Simulation summary

| compound | space group | case | expt. | method | remark | result |
|---|---|---|---|---|---|---|
| BiSiSe3 | R-3 | interstitial H, in the growth that favours it most | - | r2SCAN+rVV10 with HSE06 band edges | - | formation energy with Fermi level in mid gap 1.54 eV |
| monoclinic hafnium(IV) oxide | - | Mg–Si complex (MgHf–SiHf) | - | r²SCAN | the host may rearrange around Mg_Hf–Si_Hf(+1); a lower state of Mg_Hf–Si_Hf(+1) may be missing | binding energy (positive if they attract) (Mg_Hf(0) + Si_Hf(+1) → Mg_Hf–Si_Hf(+1)) 1.20 eV |
| Sc3Zr3CuTe2 | P-62m | - | - | r²SCAN | - | formation energy -0.63 eV per atom |
| Sr2ZrPd3Sb4 | P-4m2 | - | - | HSE06 | - | volume 24.5 Å³ per atom |
| NdMnAsO | P4/nmm | - | - | r2SCAN shifted to the HSE06 gap | - | refractive index at long wavelengths 2.93; electronic permittivity 8.58; refractive index at 589 nm 3.35; birefringence at long wavelengths 0.308; birefringence at 589 nm 0.324; onset of direct absorption at 1 per μm 1.75 eV |
| C10H18Cl3EuN2O5 | #2 | - | - | r2SCAN+rVV10 | - | electrons per atom (filled shells, N 2p) 3.6; band centre from the valence band top (filled shells, N 2p) -3.82 eV; electrons per atom (filled shells, H 1s) 0.5; band centre from the valence band top (filled shells, H 1s) -6.06 eV; electrons per atom (filled shells, Eu 5d) 1.2; band centre from the valence band top (filled shells, Eu 5d) -2.86 eV |
| silver copper aluminum telluride (AgCuAl2Te4) | #121 | holes in the valence band | - | HSE06 + spin-orbit coupling | - | Seebeck coefficient at 600 K (doping 1e+18 per cm³) 533 μV/K; Seebeck coefficient at 600 K (doping 1e+19 per cm³) 342 μV/K; Seebeck coefficient at 600 K (doping 1e+20 per cm³) 184 μV/K; Seebeck coefficient at 600 K (doping 1e+21 per cm³) 78 μV/K |
| rutile-type ZrO2 | P42/mnm | - | ZrO2 (monoclinic, P21/c): highest zone-centre phonon 753 cm⁻¹ (powder, Raman spectroscopy) | PBEsol | without LO-TO splitting | highest zone-center phonon frequency 769 cm⁻¹ |
| Mg2TiO4 | P4122 | at 300 K | - | r²SCAN | - | lattice thermal conductivity (a) 13 W/(m K); lattice thermal conductivity (b) 13 W/(m K); lattice thermal conductivity (c) 13 W/(m K) |
| K4MnMo4O15 | P-3 | - | - | r2SCAN+U | - | electron mass (along c) 39 m_e |
| K2PdBi2 | Cmcm | - | - | r2SCAN+rVV10 | - | shear modulus 10.6 GPa; Young's modulus 27.0 GPa; Poisson ratio 0.27; density 6.00 g/cm³; hydrostatic bulk modulus 19.6 GPa; universal anisotropy index 0.53 |
| barium strontium indium selenide (BaSrIn2Se5) | #140 | - | - | r²SCAN | - | density 5.02 g/cm³; energy above competing phases 229 meV/atom; cohesive energy 3.65 eV/atom |